Task: estimate the PBEsol result for GaRhZnTi (space group No. 119).
Answer: volume 14.0 Å³ per atom

Q: What does PET-OMat-S (machine-learned potential) give for PdCu₅Ti₂ (space group No. 139)?
A: The volume is 13.7 Å³ per atom.

Q: What does r²SCAN+rVV10 give for As2Te2Se (space group P21/c)?
A: The volume is 29.2 Å³ per atom.

Task: estimate the LDA result for YLaK₂O₄ (space group No. 10).
Answer: volume 16.3 Å³ per atom

Q: What does PBEsol give for LuVBiO (space group Pmma)?
A: The volume is 20.2 Å³ per atom.

Task: estimate the r²SCAN+rVV10 result for Ga₂Bi₂Te₅ (space group No. 164).
Answer: volume 30.5 Å³ per atom

Q: What does PBEsol give for GaZn₂Sc₃ (space group No. 123)?
A: The volume is 18.0 Å³ per atom.

Q: What does r2SCAN give for CdSb₂O₆ (space group No. 162)?
A: The volume is 12.8 Å³ per atom.

Task: estimate the PBEsol result for ScRhPtZn (space group F-43m).
Answer: volume 14.9 Å³ per atom

Q: What does r²SCAN+U give for PtNiF₆ (space group No. 148)?
A: The volume is 12.0 Å³ per atom.
When it is measured, the volume is 12.00 Å³/atom (diffraction).

Task: estimate the r2SCAN result for Sn₃Zr₅P (space group No. 193).
Answer: volume 21.2 Å³ per atom

Q: What does MACE-MPA-0 (machine-learned potential) give for Ag₃CuAc₄O₄SeS₃ (space group No. 8)?
A: The volume is 20.3 Å³ per atom.

Task: estimate the r2SCAN result for Hf3ZrSb2As2 (space group P-6m2).
Answer: volume 21.8 Å³ per atom

Task: estimate the r2SCAN result for LiCdNp2O8 (space group C2/m).
Answer: volume 13.3 Å³ per atom

Q: What does PET-MAD-S 1.6 (machine-learned potential) give for VTi₃C₂P₂ (space group No. 164)?
A: The volume is 12.1 Å³ per atom.

Q: What does r²SCAN+rVV10 give for MnSr₂Sb₂ (space group No. 62)?
A: The volume is 31.9 Å³ per atom.